Simulation summary

Zr2Rh (space group Cmcm) by DFT (r2SCAN) -> average QTAIM atomic volume of Zr 16.8 Å^3, average QTAIM atomic volume of Rh 24.0 Å^3
Nb4VRh5 (space group P4/mmm), (001) biaxial strain, ε = +0.75% by DFT (r2SCAN) -> N(E) within ~0.2 eV of E_F 0.886 states/eV per atom, average in-plane stress (σ_xx + σ_yy)/2 (tensile > 0) 2.596 GPa
CaInAl (space group Pnma) by DFT (r2SCAN) -> bulk modulus K 49 GPa
CaTe (space group P63/mmc) by LDA+SOC -> cell volume per atom 30.4 Å3/atom; vs expt.: CaTe (Fm-3m): volume 31.93 Å³/atom (diffraction)
VFeZn (space group P3m1) by DFT (r2SCAN) -> V 3d PDOS at E_F (states/eV/V atom) 0.96, Fe 3d PDOS at E_F (states/eV/Fe atom) 0.34, Zn 3d PDOS at E_F (states/eV/Zn atom) 0.015
Na2TlMoF6 (space group P21/c) by r2SCAN+U -> energy above the convex hull 46 meV atom⁻¹, ρ_calc 4.89 g cm⁻³, ΔE_f with SOC -2.692 eV per atom
Rb2CuTaSe4 (space group Fddd), vacant tantalum site by DD-RSH-CAM (remark: further charges may be stable) -> transition level (3-/1-) above E_v 3.68 eV, transition level (3-/1-) below E_c 0.16 eV
Ni3Si4 (space group R-3m) by r2SCAN+rVV10 -> N(E) within ~0.4 eV of E_F 0.298 states/eV per atom
zeta-V2O5 (space group C2/m) by DFT (r2SCAN) -> linear pressure coefficient of E_g -48.2 meV/GPa, computed dE_g/d ln V 2.37 eV, computed derivative of the smallest direct gap with respect to ln V 1.85 eV, modulus of hydrostatic compression 49.1 GPa; vs expt.: V2O5 (Pmmn): bulk modulus 50 GPa
YZr2Co2NiSb3 (space group P3m1) by hybrid DFT (HSE06) -> computed electronic band gap 0.84 eV
ordered Mg0.25Hg0.75Te (space group P-43m), holes by HSE06 with spin–orbit coupling -> absolute Seebeck coefficient S(T = 900 K) at doping level N = 1e+18 cm⁻³ -14 μV K⁻¹, absolute Seebeck coefficient S(T = 900 K) at doping level N = 1e+19 cm⁻³ 384 μV K⁻¹, absolute Seebeck coefficient S(T = 900 K) at doping level N = 1e+20 cm⁻³ 222 μV K⁻¹, absolute Seebeck coefficient S(T = 900 K) at doping level N = 1e+21 cm⁻³ 87 μV K⁻¹
D0c Pt3Al, palladium dopant on a platinum site (site 1 of 2), 1-in-24 replacement by DFT (r2SCAN) -> a 5.465 Å, lattice parameter c 7.899 Å, mean dopant–neighbour distance over the 12 closest atoms 2.764 Å, volume change per atom -0.059 %
CuAgCrO4 (space group I-4) by hybrid DFT (HSE06) -> heat of formation -0.97 eV per atom
Cd2SeS (space group P3m1) by r2SCAN+rVV10 -> maximum directional lattice thermal conductivity at 300 K from the Boltzmann transport equation with r2SCAN 6.53 W/m·K
Si(111)–V3Si interface, with Se segregation by DFT (r2SCAN) -> interfacial energy 0.58 J m-2
Pd9Pb (space group Cmmm), double counting: fixed, bands: r2scan, kelvin: 600 by r2SCAN+DMFT at 600 K with a fixed double counting -> relative DMFT spectral weight of the magnetic ions at the poorer gap edge (taken as 0 for no gap or a gap set by a wide band) 0.00 %
AgSnP2Se6 (space group C2) by r2SCAN+rVV10 (remark: metallic, and in good metals electrons carry most of the heat) -> Pugh's ratio B/G 2.10, longitudinal acoustic velocity 2.97 km/s, shear wave velocity 1.60 km/s, average sound speed v_avg 1.79 km/s, characteristic Debye temperature Θ 182 K, minimum phonon thermal conductivity 0.40 W/m·K
Sc2Fe2C3 (space group C2/m) by DFT (r2SCAN) (remark: metallic, and in good metals electrons carry most of the heat) -> Pugh's ratio B/G 1.57, longitudinal acoustic velocity 7.49 km/s, shear wave velocity 4.40 km/s, average sound speed v_avg 4.88 km/s, characteristic Debye temperature Θ 644 K, minimum phonon thermal conductivity 1.8 W/m·K
Cs3Tb2DyS6 (space group C2/m), self-trapped hole by r2SCAN+rVV10 -> self-trapping energy E_ST 0.03 eV, level energy relative to the VBM (E − E_VBM) 0.47 eV, distortion energy E_dist 0.44 eV
HfNiSn half-Heusler, at T = 600 K by DFT (r2SCAN) -> lattice contribution to the thermal conductivity 9.2 W/m·K, isotopically pure lattice thermal conductivity 9.4 W/m·K, phonon thermal conductivity κ_ph in grains of size 100 nm 5.9 W/m·K, phonon thermal diffusivity 4.2 mm²/s, constant-volume heat capacity 2.18 MJ/(m³ K), anharmonic phonon line width in % of frequency (heat-capacity-weighted average) 1.2
CoNiIr (space group Imm2) by DFT (r2SCAN) -> DOS(E_F) (with SOC) 0.97 per eV per atom, atomisation energy per atom including spin-orbit effects 5.16 eV per atom
rutile-type RuO2, cadmium dopant on a ruthenium site, x_Cd = 25% by r2SCAN+rVV10+SOC (remark: doubtful: the average over energy may be far from the value at the Fermi level itself, and can even change the other way) -> N(E) within ~0.4 eV of E_F 0.575 states/eV per atom
LiCaNp2O8 (space group Cm), 237Np Mössbauer spectrum by DFT (r2SCAN) -> ⟨δ⟩ relative to NpAl2 -64 mm/s
Tl2Sc2NpS6 (space group C2/m), 237Np Mössbauer spectrum by r2SCAN+rVV10 -> isomeric shift of Np referred to NpAl2 -5 mm/s
PrTi2Al20 (space group Fd-3m), (110) surface, ending in half a plane of TiAl over 2 Al by DFT (r2SCAN) -> workfunction 4.11 eV
Co3Ge (space group P63/mmc) by DFT (r2SCAN) -> volume-specific absorption cross-section σ_abs/V of a small sphere in H₂O (400–700 nm) 16 μm²/μm³, volume-specific absorption cross-section σ_abs/V of a small sphere in H₂O (700–1350 nm) 4.6 μm²/μm³
BiCdS2Br (space group C2/m), Cd on Bi's site, in the growth that favours it most by r2SCAN with HSE06 band edges -> energy of defect formation with the Fermi level at the gap centre 1.09 eV
LaZr2F11 (space group Ibam), (100) surface, ending in 2 F over ZrF, from the bulk band edges by hybrid DFT (HSE06) -> surface electron affinity 3.22 eV
Fm-3m BaSe(100) on I41/amd TiO2(112) by r2SCAN+rVV10 -> work of separation (WoS) 0.420 J m-2, shortest interatomic distance across the interface 2.46 Å, interfacial dipole energy -1.26 eV
La2Ag3ZnAl4 (space group P-4m2) by DFT (r2SCAN) -> d_NN(Ag–Al) 2.57 Å, d_NN(Zn–Al) 2.62 Å, d_NN(La–Al) 3.37 Å
Pm-3m HfIr3(100) on Fm-3m Ni(100) by r2SCAN+rVV10 -> work of separation (WoS) 5.17 J m-2, shortest interatomic distance across the interface 2.43 Å, contact potential across the interface 0.09 eV
BaSi2O5 (space group C2/c), at 300 K by DFT (r2SCAN) -> upper cut-off frequency enclosing 90% of the integrated spectral thermal conductivity κ(ω) 614 1/cm